DFT results

monoclinic Cu2MnSnSe2S2 [No. 5] by r2SCAN -> vib. entropy (50 K) 40.8 J/(mol K), vib. entropy (100 K) 107.2 J/(mol K), vib. entropy (200 K) 212.8 J/(mol K), vib. entropy (298 K) 284.8 J/(mol K), vib. entropy (600 K) 420.0 J/(mol K), vib. entropy (1000 K) 520.8 J/(mol K)
Y5AsSe4 [Immm] by a learned potential, quasi-harmonic to first order, at constant pressure, without any electrons' part, on a structure that the potential relaxed and DFT didn't -> MLIP-predicted specific heat at constant pressure at 300 K 242 J/(mol K)
orthorhombic La2AgAl [No. 25] by r2SCAN -> energy above the convex hull 47 meV per atom, atomization energy per atom 3.90 eV atom⁻¹, density of states at the Fermi level 0.80 per eV per atom, bare Sommerfeld coefficient 7.56 mJ/(mol K²), ρ_calc 6.42 g/cm3
amorphous Sn50In30Ge20 oxide by r²SCAN+rVV10 (remark: a learned potential made the glass) -> phonon entropy Sph (T = 300 K) 2.41 k_B per atom, E_ZPE 68.9 meV per atom
tetragonal HfZr2TiN [No. 123] by r2SCAN -> energy above the convex hull 93 meV per atom, atomization energy per atom 6.22 eV atom⁻¹, density of states at the Fermi level 1.02 per eV per atom, bare Sommerfeld coefficient 12.00 mJ/(mol K²), ρ_calc 8.02 g/cm3, formation energy with SOC -0.779 eV atom⁻¹
CoNb3Se8 [Pmm2] by r²SCAN+rVV10 -> energy above the convex hull 57 meV per atom, atomization energy per atom 4.70 eV atom⁻¹, density of states at the Fermi level 0.44 per eV per atom, bare Sommerfeld coefficient 12.4 mJ/(mol K²), ρ_calc 6.29 g/cm3
SrNi5B2 [Immm] by r2SCAN -> energy above the convex hull 79 meV per atom, atomization energy per atom 4.89 eV atom⁻¹, density of states at the Fermi level 0.37 per eV per atom, bare Sommerfeld coefficient 6.96 mJ/(mol K²), ρ_calc 7.13 g/cm3
melt-quenched amorphous Ta0.58Bi0.25Zn0.09Al0.08O2.035 by r²SCAN+rVV10 (remark: a learned potential made the glass) -> phonon entropy Sph (T = 300 K) 2.65 k_B per atom, E_ZPE 67.3 meV per atom
orthorhombic Ag3Zn2 [No. 43] by r2SCAN -> energy above the convex hull 22 meV per atom, atomization energy per atom 2.33 eV atom⁻¹, density of states at the Fermi level 0.21 per eV per atom, bare Sommerfeld coefficient 2.50 mJ/(mol K²), ρ_calc 9.43 g/cm3
orthorhombic Ba2YCr3O7 [No. 47] by r²SCAN+U -> Cv (T = 50 K) 43 J/(mol K), Cv (T = 100 K) 121 J/(mol K), Cv (T = 200 K) 221 J/(mol K), Cv (T = 298 K) 265 J/(mol K), Cv (T = 600 K) 307 J/(mol K), Cv (T = 1000 K) 317 J/(mol K)
rock-salt CaO [Fm-3m] by PET-OMAD-S (machine-learned potential) -> average linear thermal expansion coefficient at 300 K 12.00 ×10⁻⁶ K⁻¹, overall Grueneisen parameter (T = 300 K) 1.524, isobaric heat capacity at 300 K 43.10 J/(mol K), entropy S at T = 298.15 K 41.26 J/(mol K) [experiment: linear thermal expansion coefficient 13.1 10⁻⁶/K (ceramic, mean up to the upper temperature), Grüneisen parameter 1.19 (lime, 298 K), heat capacity 42 J/(mol K) (298.15 K, evaluated compilation), standard entropy 9.5 cal/(mol K) (cubic)]
rhombohedral ordered Zr0.75Ti0.25N [No. 166] by r2SCAN -> vib. entropy (50 K) 1.2 J/(mol K), vib. entropy (100 K) 7.6 J/(mol K), vib. entropy (200 K) 23.4 J/(mol K), vib. entropy (298 K) 37.4 J/(mol K), vib. entropy (600 K) 68.0 J/(mol K), vib. entropy (1000 K) 92.4 J/(mol K)
hexagonal Sc6CrSb2 [No. 189] by r2SCAN -> energy above the convex hull 7 meV per atom, atomization energy per atom 4.23 eV atom⁻¹, density of states at the Fermi level 0.28 per eV per atom, bare Sommerfeld coefficient 5.94 mJ/(mol K²), ρ_calc 4.54 g/cm3, formation energy with SOC -0.591 eV atom⁻¹
Ti3O [R32] by PBEsol+DMFT -> Sommerfeld parameter γ 5.804 mJ/(mol K²)
orthorhombic NiPt5Ga2 [No. 55] by r2SCAN -> energy above the convex hull 12 meV per atom, atomization energy per atom 5.30 eV atom⁻¹, density of states at the Fermi level 0.45 per eV per atom, bare Sommerfeld coefficient 8.48 mJ/(mol K²), ρ_calc 16.92 g/cm3, formation energy with SOC -0.436 eV atom⁻¹
orthorhombic ZrMoB2 [No. 38] by r2SCAN -> energy above the convex hull 80 meV per atom, atomization energy per atom 6.64 eV atom⁻¹, density of states at the Fermi level 0.15 per eV per atom, bare Sommerfeld coefficient 1.40 mJ/(mol K²), ρ_calc 7.40 g/cm3